Computed values

At the r²SCAN level, Al [Fm-3m] (at 9 GPa) shows a bulk resistivity at room temperature of 1.5 μΩ·cm. In the lab, Al (Fm-3m) at ambient pressure shows a resistivity of 2.82 μΩ cm (300 K).

At the GGA-PBEsol level, L12 ScAl3 [Pm-3m] shows a bulk resistivity at room temperature of 6.4 μΩ·cm.

At the GGA-PBEsol level, Mg2 Pd1 Rh1 [Fm-3m] shows a bulk resistivity at room temperature of 3.9 μΩ·cm.

According to r²SCAN, La1 Pt2 [Fd-3m] (at the lattice parameters of YPt2) has a bulk resistivity at room temperature of 24.3 μΩ·cm.

At the r²SCAN level, Al1 Cu1 Lu1 [P-62m] shows a bulk resistivity at room temperature of 22.3 μΩ·cm.

At the GGA-PBEsol level, ordered Nb0.5Ta0.5W [Cmm2] shows a bulk resistivity at room temperature of 7.7 μΩ·cm.

According to r²SCAN, Ba1 Cd5 [P6/mmm] has a bulk resistivity at room temperature of 25.0 μΩ·cm.

At the GGA-PBEsol level, alpha-Ti [P63/mmc] shows a bulk resistivity at room temperature of 49.8 μΩ·cm. When Ti (P63/mmc) is measured, the resistivity is 42 μΩ cm (293 K, handbook value).

According to r²SCAN, B2 ruthenium monosilicide has a bulk resistivity at room temperature of 4.7 μΩ·cm.

At the r²SCAN level, hexagonal vanadium diboride (at 5 GPa) shows a bulk resistivity at room temperature of 7.5 μΩ·cm. In experiments on VB2 (P6/mmm) at ambient pressure, the resistivity is 16 μΩ cm.

According to GGA-PBEsol, hcp lutecium (-1% uniaxial deformation along [0001]) has a bulk resistivity at room temperature of 36.5 μΩ·cm. When unstrained Lu (hcp, P63/mmc) is measured, the resistivity is 55.6 μΩ cm (298 K).

According to GGA-PBEsol, MoSb [P-6m2] has a bulk resistivity at room temperature of 21.4 μΩ·cm.

According to GGA-PBEsol, α-calcium metal (remark: doubtful) has a bulk resistivity at room temperature of 9.2 μΩ·cm. In experiments on it, the resistivity is 3.6 μΩ cm (298 K, conductivity).

According to GGA-PBEsol, C1 S2 Sc3 [R-3m] has a bulk resistivity at room temperature of 26.3 μΩ·cm.

At the r²SCAN level, P2 Rb1 Ru2 [I4/mmm] shows a bulk resistivity at room temperature of 22.7 μΩ·cm.

According to r²SCAN, L10 NiCu has a bulk resistivity at room temperature of 4.0 μΩ·cm.

At the GGA-PBEsol level, gamma-titanium monoaluminide [P4/mmm] (ε_biax = +3% in the (001) plane, all other strains zero) shows a bulk resistivity at room temperature of 22.5 μΩ·cm. When unstrained TiAl (phase not stated) is measured, the resistivity is 48.5 μΩ cm (fused sample).

At the GGA-PBEsol level, Sb3 Sc2 Ti1 [R-3m] shows a bulk resistivity at room temperature of 42.3 μΩ·cm.

According to GGA-PBEsol, B2 MgAg [Pm-3m] (at 5 GPa) has a bulk resistivity at room temperature of 3.2 μΩ·cm. When MgAg (Pm-3m) at ambient pressure is measured, the resistivity is 4.873 μΩ cm.

According to GGA-PBEsol, fluorite-type PtAl2 [Fm-3m] has a bulk resistivity at room temperature of 6.8 μΩ·cm.

According to GGA-PBEsol, Hf2TiN3 [P-3m1] has a bulk resistivity at room temperature of 17.5 μΩ·cm.

At the r²SCAN level, rock salt scandium monophosphide shows a bulk resistivity at room temperature of 15.3 μΩ·cm.

According to GGA-PBEsol, MoTiGe2Si2 [F222] has a bulk resistivity at room temperature of 42.3 μΩ·cm.

According to GGA-PBEsol, Cu1 Ni1 Ru2 [P3m1] has a bulk resistivity at room temperature of 15.4 μΩ·cm.